Calculated properties

We ran DFT-r2SCAN on Cu1 Fe1 Ge4 (I4/mcm, tetragonal) and found that its enthalpy of formation is 0.2 eV/atom.
We ran DFT-r2SCAN on As2 Rb3 (C2/c, monoclinic) and found that its enthalpy of formation is -0.5 eV/atom.
We ran PET-OMat-S (machine-learned potential) on Fe1 In2 S4 (I-4, tetragonal) and found that its enthalpy of formation is -0.5 eV/atom.
We ran DFT-r2SCAN on MnSc3Hf3N8 (R-3m) and found that its enthalpy of formation is -1.8 eV/atom.
We ran r2SCAN+rVV10 on Li2Ca4SbAsO2 (P4/mmm) and found that its enthalpy of formation is -2.0 eV/atom.
When Bi1 Rh1 Se1 (P213, cubic) is calculated with DFT-r2SCAN, the enthalpy of formation is -0.5 eV/atom.
We ran r2SCAN+rVV10 on Cl2 Mg2 S1 (P-3m1, trigonal) and found that its enthalpy of formation is -2.0 eV/atom.
As measured, GdRu2 (P63/mmc) has a formation enthalpy of -65.1 kJ/mol (powder, direct synthesis calorimetry). When C14 GdRu2 is calculated with r2SCAN0, the enthalpy of formation is -0.4 eV/atom.
We ran DFT-r2SCAN on Cu2 Pd1 Zn8 (Imm2, orthorhombic) and found that its enthalpy of formation is -0.1 eV/atom.
When Cu1 O8 P2 Ti1 (P21/m, monoclinic) is calculated with DFT-r2SCAN, the enthalpy of formation is -2.4 eV/atom.
When Sc4Hf3N8 (R-3m) is calculated with DFT-r2SCAN, the enthalpy of formation is -1.9 eV/atom.
We ran DFT-r2SCAN on β-RuP4 (P-1) and found that its enthalpy of formation is -0.5 eV/atom.
We ran BEEF-vdW on Li2 Sn1 Te4 Zn1 (I-42m, tetragonal) and found that its enthalpy of formation is -0.6 eV/atom.
We ran r2SCAN+rVV10 on Tl3Co(OH)12 (R-3) and found that its enthalpy of formation is -1.0 eV/atom.
We ran DFT-r2SCAN on In2 O7 Ti2 (C2/m, monoclinic) and found that its enthalpy of formation is -2.6 eV/atom.
When C3 Cl1 S1 Ta4 (P3m1, trigonal) is calculated with DFT-r2SCAN, the enthalpy of formation is -0.9 eV/atom.
When Ca2ScHfSb4 (P2/m) is calculated with r2SCAN+rVV10, the enthalpy of formation is -1.0 eV/atom.
We ran DFT-PBEsol on K2 Pt1 (Fm-3m, cubic) and found that its enthalpy of formation is 0.2 eV/atom.
When N4 Ru1 (P-1, triclinic) is calculated with RPA@PBEsol (remark: doubtful: it includes the strain energy of another functional's geometry), the enthalpy of formation is 0.8 eV/atom.
When S2 Sc3 Se2 (C2/m, monoclinic) is calculated with DFT-r2SCAN, the enthalpy of formation is -2.1 eV/atom.
We ran DFT-r2SCAN on Li4(O2)9 (P21/c) and found that its enthalpy of formation is -0.5 eV/atom.
We ran r2SCAN+rVV10 on Au3 Bi4 (C2/m, monoclinic) and found that its enthalpy of formation is 0.0 eV/atom.
Measurements on Fe3 O4 (cubic, Fd-3m) find a formation enthalpy of -1118 kJ/mol, or -1.655 eV/atom. When Fe3 O4 (P41, tetragonal) is calculated with r2SCAN+U, the enthalpy of formation is -1.7 eV/atom.
When ZrV2WN2 (I-4m2) is calculated with PET-MAD-S 1.6 (machine-learned potential), the enthalpy of formation is -0.9 eV/atom.
We ran r2SCAN+rVV10 on Ru1 S8 Ta3 (Imm2, orthorhombic) and found that its enthalpy of formation is -1.0 eV/atom.
When Al3 N11 Zr7 (P31m, trigonal) is calculated with DFT-r2SCAN, the enthalpy of formation is -1.8 eV/atom.
When VZrCN (R3m) is calculated with optB88-vdW, the enthalpy of formation is -1.1 eV/atom.
When Cu1 Hf5 Mn4 (P4/mmm, tetragonal) is calculated with DFT-r2SCAN, the enthalpy of formation is 0.0 eV/atom.
We ran r2SCAN+U on MnHfV2O6 (P1) and found that its enthalpy of formation is -2.8 eV/atom.
When a random alloy of Mg0.25Mn0.75Se (F-43m) is calculated with r2SCAN+rVV10, the enthalpy of formation is -1.0 eV/atom.
We ran DFT-r2SCAN on Hf3 In1 N5 (P63/mmc, hexagonal) and found that its enthalpy of formation is -1.3 eV/atom.
We ran SevenNet-0 (machine-learned potential) on Cu1 Ge4 (P3121, trigonal) and found that its enthalpy of formation is 0.1 eV/atom.